{"compound": "MnS", "space_group": "P-3m1", "observed": "MnS (α, Fm-3m): ordered moment 5 μB (for Mn, low temperature, neutron diffraction)", "method": "PBE", "max. atomic moment [Bohr magnetons]": 3.52, "spontaneous magnetization [T]": 0.00, "energy change from FM to the most stable non-FM ordering [meV per magnetic atom]": -322}
{"compound": "Li3Ti4O9", "space_group": "P1", "system": "nonmagnetic calculation", "method": "r2SCAN", "density [g/cm^3]": 3.60, "energy of cohesion [eV/atom]": 6.05, "density of states at the Fermi energy [per eV per atom]": 0.097}
{"compound": "Janus SnSSe", "space_group": "P3m1", "method": "SevenNet-l3i5+D3(BJ) (machine-learned potential)", "remark": "without LO-TO splitting", "highest Γ-point phonon frequency [cm^-1]": 306}
{"compound": "TiCoBi", "space_group": "F-43m", "method": "PET-OMat-S+D3(BJ) (machine-learned potential)", "wavenumber of the lowest-lying optical phonon at the Brillouin zone centre (negative if imaginary) [cm^-1]": 214.6, "orientation-averaged phonon thermal conductivity at 300 K [W/(m·K)]": 31.94, "orientation-averaged phonon thermal conductivity at 300 K for isotopically pure material [W/(m·K)]": 32.69}
{"compound": "MoSi2-type Zr2Pd", "space_group": "I4/mmm", "method": "isotropic Eliashberg theory in PBEsol", "superconducting T_c within the isotropic approximation to Eliashberg theory [K]": 0.3}
{"compound": "MgCO3", "space_group": "R32", "observed": "MgCO3 (magnesite, R-3c): size of the birefringence 0.191 (at 589 nm, uniaxial negative); MgCO3 (trigonal): refractive index 1.7 (at 589 nm, higher of two listed values)", "method": "r2SCAN, of the electrons alone, at long wavelengths", "real part of the refractive index": 1.621, "birefringence": 0.177}
{"compound": "BaZrB2O6", "space_group": "Pmn2_1", "method": "r2SCAN", "density [g/cm^3]": 4.22, "energy relative to competing phases [meV/atom]": 92, "energy of cohesion [eV/atom]": 6.80}
{"compound": "LaZnSbO", "space_group": "P4/nmm", "method": "r2SCAN+rVV10", "density [g/cm^3]": 6.73, "energy of cohesion [eV/atom]": 4.85}
{"compound": "NbP", "space_group": "Cmcm", "method": "r2SCAN", "atomic volume [Å³/atom]": 15}
{"compound": "RbKFe4S6", "space_group": "Amm2", "method": "r2SCAN", "magnetization M [μ_B/atom]": 0.0}
{"compound": "delafossite YCuO2", "space_group": "R-3m", "system": "temperature: 300", "method": "r2SCAN", "largest eigenvalue of κ_lat (r2SCAN, phonon BTE, T = 300 K) [W/(m·K)]": 22.29, "r2SCAN-BTE orientationally averaged lattice thermal conductivity at 300 K in the isotopically pure limit [W/(m·K)]": 19.88, "relative weight of four-phonon processes in the scattering of heat-conducting phonons at 300 K (r2SCAN Boltzmann transport) [%]": 18, "MFP below which phonons contribute 50% of κ_lat at 300 K (r²SCAN, BTE) [nm]": 129.0}
{"compound": "LiFeS2", "space_group": "P3m1", "method": "r2SCAN", "magnetization M [μ_B/atom]": 0.0}
{"compound": "Cs5GdO4", "space_group": "Cmc21", "method": "r2SCAN", "density [g/cm^3]": 4.98, "energy relative to competing phases [meV/atom]": 33, "energy of cohesion [eV/atom]": 3.64}
{"compound": "BaHI", "space_group": "P4/nmm", "observed": "volume 28.73 Å³/atom (diffraction)", "method": "PBEsol", "atomic volume [Å³/atom]": 27}
{"compound": "RbMn2Cl6", "space_group": "P4/mmm", "method": "r2SCAN+U+rVV10", "max. atomic moment [Bohr magnetons]": 4.22, "spontaneous magnetization [T]": 0.45, "unsigned degree of spin polarisation at E_F [%]": 100, "energy change from FM to the most stable non-FM ordering [meV per magnetic atom]": 34}
{"compound": "Ti5GaSb2", "space_group": "I4/mcm", "method": "a learned potential, quasi-harmonic to first order, on a structure that the potential relaxed and DFT didn't", "α_L (directional avg., 300 K, ML potential) [ppm/K]": 9.8, "average linear CTE (300–1000 K, MLIP) [ppm/K]": 10.3, "average Grüneisen parameter at 300 K from a machine-learning potential": 1.61, "thermal pressure coefficient αK_T at 300 K (MLIP) [MPa/K]": 3.51, "axial thermal expansivity along a at T = 300 K using a machine-learned force field [ppm/K]": 7.6, "MLIP-predicted axial thermal expansion coefficient α_b at 300 K [ppm/K]": 7.6}